At the DFT (r2SCAN) level, LaRuSn (Pnma) shows a calculated bandgap of 0.00 eV. According to DFT (r2SCAN), Sr2NH (R-3m) has a ρ of 4.00 g/cc and a decomposition energy (negative if stable) of -35 meV/atom. According to r2SCAN+rVV10, Heusler LiPd2Ge (Fm-3m) has a volume of 13.6 Å^3/atom. Measurements on unstrained Li (Im-3m) find a plasma energy of 6.4 eV (Drude fit to optical data) and a plasma energy of 6.4 eV (by fitting optical data). According to DFT (r2SCAN), Li (Im-3m) (-3% (001) biaxial strain) has a DOS near EF (about ±0.2 eV) of 0.445 states/eV per atom, a ⟨vF⟩ of 9.169 10⁵ m/s, a directionally averaged bare plasma frequency of 6.963 eV, a free-carrier plasma energy in the ab plane of 6.975 eV, an intraband plasma frequency ωp (E ∥ c) of 6.939 eV and a ρ × λ (directional average) of 9.619 10⁻¹⁶ Ω m². According to PBEsol with the coupling to phonons, LiCaPd2Sb2 (P-3m1) has an electronic specific heat coefficient γ of 12.53 mJ/(mol K²). According to DFT (r2SCAN), CaNi2Ga3 (P6/mmm) has a ρ of 6.43 g/cc, a decomposition energy (negative if stable) of 60 meV/atom, an E_coh per atom of 3.77 eV atom⁻¹ and a density of states at the Fermi energy of 0.59 per eV per atom. At the DFT (r2SCAN) level, LiCa2AuP2 (Pnma) shows a volume of 20.1 Å^3/atom. At the DFT (r2SCAN) level, TiO(SO4) (Pnma) shows a net magnetization of 0.00 μ_B/atom. At the DFT-PBEsol level, cubic CuTi2S4 shows a ρ of 3.97 g/cc and a density of states at the Fermi energy of 0.62 per eV per atom. According to PBE+D3(BJ), a 2D form of ZrTiP2Cl2 (Pmm2) (2L) has an energy of cleavage of 0.33 J/m^2. At the DFT (r2SCAN) level, YbLu2F8 (Cm) shows a volume of 12.4 Å^3/atom. In experiments on LuB2 (P6/mmm), the volume is 11.26 Å³/atom (diffraction). According to WC, AlB2-type LuB2 has a volume of 10.9 Å^3/atom.